First-principles data

DFT-r2SCAN run on rhombohedral Al1 Zn1 [R-3m] finished: calculated energy band gap = 0.00 eV
DFT-HSE06 run on monoclinic Cr1 O6 W1 Zn2 [P21/c] finished: calculated energy band gap = 1.18 eV
DFT-r2SCAN run on orthorhombic Ir1 O8 Ru3 [Immm] finished: calculated energy band gap = 0.00 eV
r²SCANh run on orthorhombic Ag2 Se2 Sn1 Te1 [Cmc21], at p = 0.5 GPa finished: calculated energy band gap = 0.69 eV
DFT-r2SCAN run on cubic C12 Co8 La20 Te7 [Fm-3m] finished: calculated energy band gap = 0.10 eV
LAK run on tetragonal Ba1 O6 Sr1 Ta1 Y1 [I-4] finished: calculated energy band gap = 4.51 eV
DFT-HSE06 run on rhombohedral silver bismuth selenide [R-3m], at p = 6 GPa finished: calculated energy band gap = 0.67 eV; vs experiment: AgBiSe2 (P-3m1) at ambient pressure: band gap 0.6 eV (at an unstated temperature)
DFT-HSE06 run on rhombohedral Pd1 S2 Ta1 [R-3m], lattice parameters set to VPdS2 values finished: calculated energy band gap = 0.00 eV
DFT-r2SCAN run on RbLiPtF6 [P312] finished: calculated energy band gap = 3.34 eV
DFT-HSE06 run on rhombohedral Mg3 S8 Zn5 [R3m] finished: calculated energy band gap = 3.57 eV
DFT-HSE06 run on rhombohedral Hg4 S4 Se1 Zn1 [R3m], lattice parameters set to Cd4ZnS4Se values finished: calculated energy band gap = 0.71 eV
LAK run on trigonal Mo3 Se6 Sn1 Te2 [P3m1], at p = 4.5 GPa finished: calculated energy band gap = 0.00 eV
DFT-r2SCAN run on YFeSi2 [P21/m] finished: calculated energy band gap = 0.00 eV
DFT-HSE06 run on monoclinic Co1 O10 P2 V2 [P21/c] finished: calculated energy band gap = 3.37 eV
evGW@r²SCAN run on monoclinic C8H4N2 [P21/c] finished: calculated energy band gap = 6.55 eV
optB88-vdW run on Ti2SiBiTe2 [P-4m2] finished: calculated energy band gap = 0.00 eV
WC run on layered lithium chromium oxide (remark: not the ground state) finished: calculated energy band gap = 0.90 eV
DFT-r2SCAN run on orthorhombic Ru1 Sb1 [Pnma] finished: calculated energy band gap = 0.00 eV; vs experiment: band gap 0 eV (a metal, no gap)
DFT-r2SCAN run on rhombohedral Eu1 Ni6 S8 [R-3] finished: calculated energy band gap = 0.00 eV
DFT-HSE06 run on trigonal Bi6 Cu2 Ge1 Se14 Si1 [P3] finished: calculated energy band gap = 1.87 eV
MN12-SX run on tetragonal Nb1 O5 V1 [P4/nmm], uniaxial [100] strain of +0.75% finished: calculated energy band gap = 3.08 eV
DFT-HSE06 run on rhombohedral Ge1 Mg3 Te4 [R-3m] finished: calculated energy band gap = 1.13 eV
HISS run on cubic Ag1 Pd2 Zn1 [Fm-3m], at p = 12 GPa finished: calculated energy band gap = 0.00 eV
DFT-r2SCAN run on CrIrP [Pnma] finished: calculated energy band gap = 0.00 eV